Formula, Symmetry, Case, Theory, Result, experiment
VNbN2, "Pmm2, orthorhombic", 3:3 superlattice, r2SCAN meta-GGA, enthalpy of formation -1.26 eV atom⁻¹, -
K2(H3PO4)(SeO4), Pc, -, r2SCAN meta-GGA, EFG Vzz (P) -4.63 ×10²¹ V/m²; P quadrupolar asymmetry parameter ηQ 0.23; EFG Vzz (Se) -3.02 ×10²¹ V/m²; Se quadrupolar asymmetry parameter ηQ 0.44, -
ZnTmCsTe3, "Cmcm, orthorhombic", "vacancy on the Cs sublattice, optimal growth conditions for forming the defect", r2SCAN+rVV10 with HSE06 band edges, ΔEf(q = 0) with the Fermi energy at the VBM 1.03 eV; ΔEf(q = -1) with the Fermi energy at the VBM 1.07 eV, -
R-3m PtCoO2(0001) on F-43m ZnS(111)A, -, -, r2SCAN+rVV10, shortest interfacial contact distance 2.38 Å; interfacial dipole 1.96 eV, -
PaAg2K2Se4, "C2/m, monoclinic", -, r2SCAN+rVV10, distance to the convex hull 0.0 meV per atom; cohesive energy (E_coh) 4.05 eV atom⁻¹; mass per unit volume 5.81 g/cm³; energy of formation including the spin-orbit interaction -1.175 eV atom⁻¹, -
Zn2CaP2, "P-3m1, trigonal", -, r2SCAN meta-GGA, mean atomic volume 19.0 A^3/atom, volume = 19.31 Å³/atom (diffraction)
Cu4TiMg, "F-43m, cubic", with the lattice vectors of MgHfCu4, DFT (PBEsol), lowest ω_opt(Γ) (< 0 if imaginary) 96.45 cm⁻¹, -
ZnCuLaAs2, "P3m1, trigonal", -, r2SCAN meta-GGA, energy offset between the first and second valence bands 0.00 eV, -
Cu2MnGeS4, Pmn21, -, r2SCAN meta-GGA, energy separation to the next valence band of the same spin 0.00 eV, -
Na3InI6, R-3, -, r2SCAN meta-GGA, hole effective mass (harmonic mean over directions) 0.773 mₑ; highest zone-center phonon frequency of the computed cell 149.6 cm⁻¹, -
Al7Ag2Y2Ca, "R-3m, rhombohedral", -, r2SCAN meta-GGA, ρλ figure of merit along the worst transport axis 28.8 ×10⁻¹⁶ Ω m², -
Ga3Bi5Cl12, "R-3c, rhombohedral", -, r2SCAN+rVV10 shifted to the HSE06 gap, long-wavelength refractive index 2.32; high-frequency dielectric constant 5.38; index of refraction n for 589 nm light 2.62; static electronic birefringence 0.226; Δn(589 nm) 0.355; direct absorption onset at α = 1 μm⁻¹ 2.46 eV, -